Crystal	Symmetry	System	Method	Remark	Result	measured
CaCuN	P42/mmc	La on Ca's site	DD-RSH-CAM	further charges may be stable	(+/0) thermodynamic transition level above the valence band edge 1.88 eV; (+/0) thermodynamic transition level below the conduction band edge 0.01 eV	-
α-KHF2	-	-	HSE06+D3	the highest polar mode's	zone-center TO phonon frequency 1418 cm^-1	-
Ca2Cu(PO4)2	C2/m	-	r2SCAN+U	-	E above hull 10 meV atom⁻¹; ρ_calc 3.32 g cm⁻³	-
NaErP4O12	P21/c	-	HSE06	4f levels left out	calculated energy band gap 7.7 eV	-
Ba2ZnGe2OS6	P-421m	n-type carriers	HSE06+SOC	-	thermoelectric power at 300 K and a carrier density of 1e+18 cm⁻³ -337 uV/K; thermoelectric power at 300 K and a carrier density of 1e+19 cm⁻³ -154 uV/K; thermoelectric power at 300 K and a carrier density of 1e+20 cm⁻³ -44 uV/K	-
ordered Hf0.5Zr1.5Pd	P4mm	at 2 GPa	r2SCAN+SOC	-	volume 20 Å^3/atom	-
GeSi5C6	Pmm2	-	LDA	-	volume 10 Å^3/atom	-
AlGaN2(10-10) contacted by Cr	-	-	r2SCAN with HSE06 band edges	this method failed its lab check	n-type barrier height 1.57 eV; p-type barrier height 2.62 eV	-
V5PS3	Cm	-	r2SCAN	-	volume 14 Å^3/atom	-
calcium zirconium oxide Ca2Zr7O16	R-3	-	r2SCAN	-	mean coefficient of linear thermal expansion at 1000 K 9.8 ppm/K; mean coefficient of linear thermal expansion at 1300 K 9.9 ppm/K	-
K2Mn3(HPO3)4	R-3m	-	r2SCAN+U	-	phonon contribution to the Helmholtz free energy (T = 50 K) 108 meV atom⁻¹; phonon contribution to the Helmholtz free energy (T = 100 K) 107 meV atom⁻¹; phonon contribution to the Helmholtz free energy (T = 200 K) 98 meV atom⁻¹; phonon contribution to the Helmholtz free energy (T = 298 K) 82 meV atom⁻¹; phonon contribution to the Helmholtz free energy (T = 600 K) 4 meV atom⁻¹; phonon contribution to the Helmholtz free energy (T = 1000 K) -149 meV atom⁻¹	-
C10Cl8	P21/c	-	PET-MAD-S 1.6+D3(BJ) (machine-learned potential)	-	volume 18 Å^3/atom	volume 17.53 Å³/atom (100 K, diffraction)